Computed values

Within r2SCAN, monoclinic molybdenum monoxide (space group No. 11) is found to have a magnetization M of 0.00 μ_B/atom. orthorhombic Au1 In1 Sn1 (space group No. 62) was studied in HSE06, where its calculated electronic band gap equals 0.00 eV. tetragonal Au1 K1 Te2 (space group No. 127) (at the lattice parameters of KAuSe$_2$) was studied in HSE06, where its calculated electronic band gap equals 0.70 eV. monoclinic Au6 Pd2 Ta1 (space group No. 12) was studied in r2SCAN, where its C44 equals 73.5 GPa, its C55 equals 40.2 GPa, its C66 equals 29.7 GPa, its C15 equals 0.1 GPa, its C25 equals 2.9 GPa and its C35 equals 2.3 GPa. Within r2SCAN0, rock-salt BaS (space group Fm-3m) (+1.6% biaxial strain in the (111) plane) is found to have a calculated smallest direct gap of 4.107 eV. Measurements on unstrained BaS (NaCl type, Fm-3m) find a smallest direct gap of 3.94 eV (single crystal, 2 K, direct gap at X point). Within PET-OMat-S (machine-learned potential), tetragonal La4 Se3 Sn1 (space group No. 139) is found to have a second-order elastic constant C$_{44}$ of 15.94 GPa, a Poisson's ratio ν$_H$ in the Hill approximation of 0.289, a polycrystalline P-wave velocity of 4.002 km s⁻¹, a transverse wave speed c$_T$ in a polycrystalline solid of 2.181 km s⁻¹ and a θ$_D$ from elastic constants of 232.2 K. Within r2SCAN+rVV10, GeSiSe3 (space group C2/m) (at 600 K) is found to have a heat-carrier mean free path (median) of 9.3 nm, a κ-weighted median phonon speed of 2.1 km s⁻¹ and a median lifetime of heat-carrying phonons of 4.2 ps. cubic SrTiO$_3$ (100) with a tetragonal BaO$_2$ (001) overlayer was studied in r2SCAN+rVV10, where its W$_{sep}$ equals 1.73 J/m2, its shortest nearest-neighbour distance across the interface equals 2.02 Å and its interfacial dipole energy equals -0.764 eV. monoclinic Se3 V2 (space group No. 11) was studied in PBEsol, where its density of states within about 0.4 eV of the Fermi energy equals 0.707 states/eV per atom. TaNb2Si6 (space group C222) was studied in r2SCAN, where its ρ × λ (worst axis) equals 21.0 ×10⁻¹⁶ Ω m². Within r2SCAN+rVV10, TlCl2 (space group I41/a) is found to have a shear modulus of 4.9 GPa, a Young's modulus E of 13.5 GPa, a negative ratio of transverse to axial strain of 0.39, a mass density of 4.99 g/cm3, an incompressibility K of 19.7 GPa and a universal anisotropic index of 2.1. Measurements on it find a density of 4.64 g/cm³ (scheelite type). Within r2SCAN, monoclinic La3 N6 Ta1 Zr2 (space group No. 12) is found to have a free-carrier plasma frequency of 4.86 eV, a root mean square (RMS) electron velocity on the Fermi surface of 6.50 ×10⁵ m/s, an electrical resistivity times electron MFP of 14.4 ×10⁻¹⁶ Ω m², a minimum unscreened plasma frequency of 4.62 eV, a ħω_p (max) of 5.02 eV and a ρλ product along the best axis of 13.6 ×10⁻¹⁶ Ω m². CaMgPtIn (space group Cmc21) was studied in r2SCAN, where its DOS at the Fermi level equals 0.38 per eV per atom. Within r2SCAN, sulvanite copper niobium sulfide (remark: signs depend on the cell's orientation) is found to have a piezoelectric tensor component e$_{14}$ of -0.10 C/m². monoclinic Al1 Au6 Ba2 In1 (space group No. 12) was studied in r2SCAN, where its In quadrupolar coupling constant C$_Q$ (absolute value) equals 195 MHz, its highest zero-field quadrupole resonance frequency of the In nuclei equals 30.9 MHz, its electric field gradient (EFG) V$_{zz}$ at aluminum nuclei equals 2.43 ×10²¹ V/m², its η$_Q$(Al) equals 0.59, its Al quadrupolar coupling constant C$_Q$ (absolute value) equals 8.62 MHz and its highest zero-field quadrupole resonance frequency of the Al nuclei equals 2.44 MHz. K3NaSi4 (space group P21/c) was studied in r2SCAN, where its position of the strongest infrared absorption band equals 187 1/cm, its intensity of the strongest IR band equals 197 km/mol, its summed IR intensity ΣI_IR equals 1030 km/mol and its highest longitudinal-optic (LO) polar mode frequency equals 497 1/cm. PbAlIrO6 (space group P-31c) was studied in r2SCAN, where its 5d orbital population per Ir atom (occupied states) equals 6.3, its DOS-weighted average of E − E$_F$ over occupied Ir 5d states equals -4.62 eV, its 2p orbital population per O atom (occupied states) equals 4.9 and its DOS-weighted average of E − E$_F$ over occupied O 2p states equals -4.07 eV. Within r2SCAN+rVV10, Bi2Se3 (space group R-3m) is found to have a κ$_{ph}$,a (300 K, r2SCAN BTE) of 2.66 W/m·K, a lattice thermal conductivity along the b axis at 300 K (BTE, r2SCAN) of 2.66 W/m·K, a r2SCAN BTE lattice thermal conductivity along c at 300 K of 0.80 W/m·K, a phonon MFP at 50% of cumulative κ$_L$ at 300 K from the Boltzmann transport equation with r2SCAN of 33.4 nm, an average LTC at 300 K excluding isotope scattering, from r2SCAN Boltzmann transport calculations of 2.04 W/m·K and a 4ph scattering rate Γ$_{4ph}$ normalised by the total rate for heat-carrying modes at 300 K (BTE with r2SCAN force constants) of 6.0 %. In the lab, Bi2Se3 (R-3m) shows a thermal conductivity of 1.74 W/(m K) (in the basal plane, 300 K, less the electrons' part, lattice part) and a thermal conductivity of 2.4 W/(m K) (298 K). monoclinic Ba3 O6 Ru1 (space group No. 14) was studied in HSE06, where its calculated minimum vertical gap between the valence and conduction bands equals 1.33 eV. Nb2Ga3Al4 (space group C2/m) was studied in r2SCAN, where its average volume per atom equals 16.0 Å³ per atom. NaVCl4 (space group C2/c) was studied in r2SCAN+U+rVV10, where its calculated electronic band gap equals 1.31 eV. Within r2SCAN+rVV10, orthorhombic CrB (111) with a B2 ThTe (110) overlayer is found to have a W$_{sep}$ of 2.56 J/m2, a shortest nearest-neighbour distance across the interface of 2.46 Å and a ΔΦ (ThTe relative to CrB) of -2.46 eV. Within r2SCAN, monoclinic Cu1 Nb1 O4 (space group No. 12) is found to have a magnetization M of 0.00 μ_B/atom. Within r2SCAN+rVV10, cubic TiW (100) [bcc (100)] with a hexagonal Hf (0001) overlayer is found to have a W$_{sep}$ of 3.77 J/m2, a shortest nearest-neighbour distance across the interface of 2.62 Å and a ΔΦ (Hf relative to TiW) of 0.87 eV. Within r2SCAN, orthorhombic Cl4 F4 K1 Rb3 (space group No. 38) (remark: doubtful) is found to have a hole eff. mass (directional harmonic avg.) of 3.521 m_0. Within r2SCAN + spin-orbit coupling, ZrTi2Fe9 (space group R-3m) is found to have a μ$_{orb}$ of Ti (spins ∥ a) of -0.019 μB. Within r2SCAN+U, rhombohedral Al1 Ga1 O6 V2 (space group No. 146) is found to have a Pugh's ratio B/G of 2.85, a longitudinal speed of sound of 8.14 km s⁻¹, a sound velocity v$_T$ (shear mode) of 3.98 km s⁻¹, an average acoustic velocity of 4.47 km s⁻¹, a characteristic Debye temperature Θ of 625 K and a glass limit of κ$_{lat}$ of 2.0 W/m·K. Within r2SCAN, Ni5SbP (space group P4/mmm) is found to have a magnetization M of 0.05 μ_B/atom. Within PBEsol, monoclinic Al4 Co1 Cu4 Ni1 (space group No. 8) (-1% [001] uniaxial strain) is found to have an average volume per atom of 12.8 Å³ per atom. Within r2SCAN+rVV10, monoclinic Ca1 F6 Ir1 (space group No. 12) is found to have a mean Bader charge on calcium atoms of 1.73 e, a mean Bader charge on iridium atoms of 2.18 e and a mean Bader charge on fluorine atoms of -0.65 e. Within r2SCAN, Ti2NbSi (space group P4/mmm) is found to have an absorptive part of the interband relative permittivity at 3 eV of 16 and an absorptive part of the interband relative permittivity at 5 eV of 10. Within r2SCAN+rVV10, NpO3F2 (space group C2/m) is found to have a formation energy of -2.51 eV per atom.